First-principles data

Crystal	Space group	Case	Theory	Remark	Result	measured
tetragonal V3Cr2OsSi2	No. 115	-	r2SCAN	-	density 8.20 g/cm³; cohesive energy 5.20 eV/atom; states at Fermi level 0.49 per eV per atom	-
Ti2VCN2	I4mm	-	PBEsol	-	bulk modulus 300 GPa	-
orthorhombic Li4Mn2P3	No. 21	-	r2SCAN	-	largest atomic moment 3.77 μB; magnetisation 0.32 T; size of the spin polarisation at Fermi level 100 %; lead of parallel spins over the best other order -169 meV per magnetic atom	-
trigonal ordered GeS1.25Se0.75	No. 156	shear strain of +1.2% between the [1-100] and [0001] directions	PBE+D3(BJ)	-	mean distance to the nearest neighbour 2.467 Å; shortest distance from Se to its first shell of neighbours 2.528 Å; longest distance from Se to its first shell of neighbours 2.541 Å	-
triclinic CuMg3Ni3O8	No. 2	-	r2SCAN	-	density 5.10 g/cm³; cohesive energy 4.86 eV/atom; states at Fermi level 0.07 per eV per atom	-
trigonal Li2Mg4Hf9N14	No. 164	-	r2SCAN+rVV10	-	width of the clear window above the lowest plasmon 0.00 eV; width of the hyperbolic range of photon energy 0.03 eV; chroma C* 37; lightness L* 75; redness a* -5; yellowness b* 36	-
Ge2TeSe	R3m	-	r2SCAN+rVV10, from the elastic constants	-	longitudinal sound speed of a polycrystal 3.24 km/s; shear sound speed of a polycrystal 1.93 km/s; Debye temperature from the elastic constants 193 K	-
hexagonal NbSbHS2	No. 187	-	r2SCAN	-	width of the clear window above the lowest plasmon 0.00 eV; width of the hyperbolic range of photon energy 0.39 eV; chroma C* 14; lightness L* 73; redness a* -4; yellowness b* 13	-
orthorhombic HfSnSe3	No. 62	-	r2SCAN+rVV10	-	density 6.61 g/cm³; energy above competing phases 0 meV/atom; cohesive energy 4.77 eV/atom	-
1T-TiTe2	-	-	PBEsol with the coupling to phonons	-	Sommerfeld coefficient γ 4.99 mJ/(mol K²)	-
InGaN2	R-3m	-1% biaxial strain in the (0001) plane	PBE+D3(BJ)	-	computed smallest direct gap 0.673 eV	In0.5Ga0.5N (alloy, wurtzite, P63mc): band gap = 1.75 eV (film, 295 K, optical absorption)
tetragonal Pd5Ag2ZnSn2	No. 87	-	r2SCAN	-	magnetic moment 0.00 μB/atom	-
CsCdScSe3	Cmcm	-	r2SCAN+rVV10	-	lowest optical vibration 41 cm⁻¹; highest vibration at Γ, with the longitudinal shift 265 cm⁻¹; total width of the hyperbolic ranges 171 cm⁻¹; lowest polar vibration 46 cm⁻¹	-
orthorhombic CsU2O6	No. 74	-	r2SCAN+U	-	magnetic moment 0.00 μB/atom	-
cubic Rb2SiCl6	No. 225	(111) facet, against: GaAs	HSE06, with the vacuum from r2SCAN+rVV10	-	surface ionisation energy by HSE06 7.26 eV; surface electron affinity by HSE06 2.84 eV	-
monoclinic LaScTa2O8	No. 8	-	PBEsol	without LO-TO splitting	highest zone-center phonon 893 cm-1	-